At the r2SCAN+U level, Rb3Zn2MnF9 (space group P-3m1) shows a Zn–F nearest-neighbor distance of 2.04 Å, a Mn–F nearest-neighbor distance of 2.12 Å and a Rb–F nearest-neighbor distance of 2.93 Å.
According to Boltzmann equation in r2SCAN+rVV10, tetradymite-type Sb2Te2Se (space group R-3m) has a fraction of the phonon thermal conductivity carried by interband tunneling at 300 K (r2SCAN BTE) of 8.47 %, a ratio of maximum to minimum directional lattice thermal conductivity at 300 K from the Boltzmann transport equation with the r2SCAN functional of 3.72, a κ_lat along the lowest-conductivity axis (T = 300 K, BTE, r²SCAN) of 0.68 W m⁻¹ K⁻¹, a ⟨Γ/ω⟩ (phonon BTE, r2SCAN, 300 K) of 3.39 % and a mean phonon thermal conductivity κph at 300 K calculated using r2SCAN with van der Waals corrections of 1.92 W m⁻¹ K⁻¹.
According to PBEsol, tetragonal Ga2CuIr2CoTi2 (space group No. 115) has a DOS within ~0.2 eV of EF of 0.581 states/eV per atom, a spin polarisation near the Fermi level of 32.07 %, a G_Hill of 59.08 GPa, an E_Hill of 162.0 GPa, a second-order elastic constant C11 of 322.5 GPa and a second-order elastic constant C12 of 111.5 GPa.
At the r²SCAN level, tetragonal CuPd3 (space group No. 139) shows a width of the hyperbolic frequency range of 0.00 eV and a mean imaginary part of the interband dielectric function from 800 to 2500 nm of 59.
According to r²SCAN, tetragonal Ga2MnSe4 (space group No. 82) has a bulk elastic modulus of 39 GPa. Experiment gives it a bulk modulus of 44 GPa (low-pressure tetragonal phase, high-pressure X-ray diffraction).
According to r2SCAN+rVV10 with HSE06 band edges, europium incorporated on the thulium sublattice in tetragonal TmOI (space group No. 129) has an E_ZPL (electron capture, initial charge 0) of 2.32 eV, a lattice relaxation energy for electron capture by the 0 charge state of 0.44 eV, an average phonon energy ⟨ħω⟩ for electron trapping at a defect of charge 0 of 54 meV, a lower bound on the electron–phonon coupling strength (Huang–Rhys S) for electron capture at defect charge 0 of 8.2, a classical electron capture barrier for charge state 0 of 2.01 eV and a photoluminescence peak energy for radiative recombination of a conduction-band electron with the defect in charge state 0 of 1.88 eV.
At the r2SCAN+rVV10 level, rhombohedral NdAlO3 (10-14)/cubic LaAlO3 (110) shows a work of interfacial separation of 3.68 J m-2, a shortest interatomic distance across the interface of 1.88 Å and an interfacial dipole energy of 0.358 eV.
At the r²SCAN level, the (100) surface of SrLaO2(O2) (space group Cm) (ending in O over O, O and Sr, from the bulk band edges) shows a surface ionization potential (IP) of 5.49 eV.
According to r2SCAN+U+rVV10, triclinic MnCd2CsI8 (space group No. 2) has a Vzz(Mn) of 1.52 ×10²¹ V/m², an asymmetry parameter of the electric field gradient at Mn of 0.92, a Mn quadrupolar coupling magnitude of 12.1 MHz and a max. NQR freq. (Mn) of 3.25 MHz.
According to PBEsol, monoclinic Ni2Rh3 (space group No. 12) has a DOS within ~0.2 eV of EF of 1.594 states/eV per atom, a G_Hill of 129.3 GPa, an E_Hill of 334.6 GPa, a Voigt-Reuss-Hill Poisson ratio ν_VRH of 0.294, a vL (polycrystal) of 6.210 km s⁻¹ and an isotropic aggregate VS of 3.357 km s⁻¹.
At the r²SCAN level, monoclinic Ta5ZrC6 (space group No. 12) shows an interband imaginary permittivity ε″ at 0.5 eV of 43, an interband imaginary permittivity ε″ at 0.75 eV of 15, an interband imaginary permittivity ε″ at 1 eV of 11, an interband imaginary permittivity ε″ at 1.25 eV of 12, an interband imaginary permittivity ε″ at 1.5 eV of 9.9 and an interband imaginary permittivity ε″ at 2 eV of 6.8.
At the HSE06+SOC level, holes in trirutile MgSb2O6 shows a S (600 K, doping 1e+18 cm⁻³) of 639 μV/K, a S (600 K, doping 1e+19 cm⁻³) of 442 μV/K, a S (600 K, doping 1e+20 cm⁻³) of 249 μV/K and a S (600 K, doping 1e+21 cm⁻³) of 92 μV/K.
At the r2SCAN+U level, orthorhombic CrAlZnO4 (space group No. 74) shows a formation energy from the elements of -2.62 eV atom⁻¹.
At the r2SCAN+rVV10 level, cubic CeCa6Te8 (space group No. 225) shows a Vzz(Ca) of 0.11 ×10²¹ V/m², an asymmetry parameter of the electric field gradient at Ca of 0.64, a Ca quadrupolar coupling magnitude of 0.109 MHz, a max. NQR freq. (Ca) of 0.022 MHz and a Vzz(Ce) of 0.00 ×10²¹ V/m².
At the MGGAC level, tetragonal Ni2PdPtMn2 (space group No. 123) (at 4 GPa) shows a total magnetic moment per atom of 1.66 μB/atom.
At the rVV10 level, neutral argon in an interstitial position in trigonal RhLiSe2 (space group No. 164) (36-atom supercell) shows a threshold energy for strong absorption (10 per micrometer) of 0.780 eV, a reflectance at 589 nm of 48.83 %, a k at 589 nm of 2.657 and an index of refraction at 193 nm of 1.675.
At the r2SCAN+rVV10 with HSE06 band edges level, rhombohedral Bi2GeTe4 (0001) contacted by TiSi2 (021) [Cmcm] (remark: this method failed a lab check: a barrier's change between two metals on one substrate) shows a ΦBp of 0.640 eV.
At the PBEsol+SOC level, SrPt3Al2 (space group P6/mmm) shows an unscreened plasma frequency of 5.0 eV, an rms Fermi velocity √⟨v_F²⟩ of 0.82 ×10⁶ m/s, a sum of the spin-up and spin-down DOS at the Fermi energy of 0.25 per eV per atom, an electron–phonon coupling constant λ of 0.26, an electron-phonon coupling parameter for transport of 0.31 and a λtr-weighted median phonon energy of 9.9 meV.
According to r²SCAN, tetragonal SnPt6Ge (space group No. 123) has a Pt–Ge nearest-neighbor distance of 2.77 Å, a nearest-neighbour Pt–Pt distance of 2.77 Å and a Pt–Sn nearest-neighbor distance of 2.82 Å.
At the r²SCAN level, tetragonal La2SrB18 (space group No. 123) (remark: metallic, and in good metals electrons carry most of the heat) shows a ratio of bulk to shear moduli (K/G) of 1.28, a longitudinal elastic wave velocity (vl) of 9.03 km s⁻¹, a transverse acoustic velocity of 5.59 km s⁻¹, an average elastic wave velocity vm of 6.17 km s⁻¹, a T_Debye of 844 K and a minimum lattice thermal conductivity of 2.4 W m⁻¹ K⁻¹.
At the LDA level, SrCa2SnO (space group P4/mmm) shows an average volume per atom of 22.5 A^3/atom.
At the r2SCAN, harmonic level, MoO2 (space group Pnma) shows a r2SCAN-calculated lowest optical vibrational frequency at Γ (minus sign for imaginary modes) of 133 cm^-1, a r2SCAN maximum zone-center phonon frequency without the nonanalytic correction of 798 cm^-1, a lowest cell-doubling phonon frequency (r2SCAN, negative if imaginary) of 77 cm^-1, a wavenumber of the largest imaginary mode at the r²SCAN level (written as negative, 0 if absent) of 0 cm^-1, a highest frequency in the r²SCAN phonon dispersion of 804 cm^-1 and an average phonon frequency (r2SCAN) of 421 cm^-1. In the lab, MoO2 (monoclinic, P21/c) shows a highest zone-centre phonon of 740 cm⁻¹ (film, Raman spectroscopy).
At the r²SCAN level, orthorhombic MnCuGeS4 (space group No. 74) shows a second-order elastic constant C11 of 135 GPa, a second-order elastic constant C12 of 32.9 GPa, a second-order elastic constant C13 of 64.2 GPa, a second-order elastic constant C22 of 142 GPa, a second-order elastic constant C23 of 72.8 GPa and a second-order elastic constant C33 of 114 GPa.
At the r2SCAN+rVV10 level, triclinic Au2CuF8 (space group No. 2) shows a ratio of bulk to shear moduli (K/G) of 2.73, a longitudinal elastic wave velocity (vl) of 2.97 km s⁻¹, a transverse acoustic velocity of 1.47 km s⁻¹, an average elastic wave velocity vm of 1.65 km s⁻¹, a T_Debye of 208 K and a minimum lattice thermal conductivity of 0.59 W m⁻¹ K⁻¹.
At the RPBE level, a (001)-oriented surface of monoclinic In3Se4S (space group No. 8) shows a COOH adsorption energy (RPBE) of 0.10 eV.
At the r2SCAN+SOC level, Mo5RhAl2 (space group P-4m2) shows a DOS within ~0.2 eV of EF of 0.702 states/eV per atom.
According to r2SCAN+rVV10, monoclinic HfO2 (10-1)/orthorhombic NiSi (011) (remark: an idealized interface; this method failed its lab check) has a reciprocal of the relaxed-ion interface capacitance per unit area of 0.0 m²/F and an excess equivalent oxide thickness Δteq with ions relaxed in the field of 0.0 Å.
At the r²SCAN level, a (001)-oriented surface of tetragonal RuLaGe (space group No. 129) (top layer La, then Ge) shows a WF of 2.22 eV.
At the r2SCAN+U level, Mn5Si2O10 (space group P21/c) shows an E_hull of 32 meV per atom and a calculated density of 4.25 g/cm^3.
According to r²SCAN, orthorhombic AlCoFe14 (space group No. 65) has a plasma energy of 5.04 eV, a √⟨v_F²⟩ of 5.01 ×10⁵ m/s, a ρλ of 12.2 ×10⁻¹⁶ Ω m², a plasma frequency along the direction where it is lowest of 4.87 eV, a largest intraband plasma frequency of 5.24 eV and a resistivity scaling figure of merit ρλ for the best axis of 10.5 ×10⁻¹⁶ Ω m².
At the PBEsol level, orthorhombic Ag2BaSiSe2Te2 (space group No. 42) (+1% [001] uniaxial strain) shows an average volume per atom of 28.1 A^3/atom.
According to r²SCAN, cubic V4Cu3NaO12 (space group No. 204) has a formation energy from the elements of -2.03 eV atom⁻¹.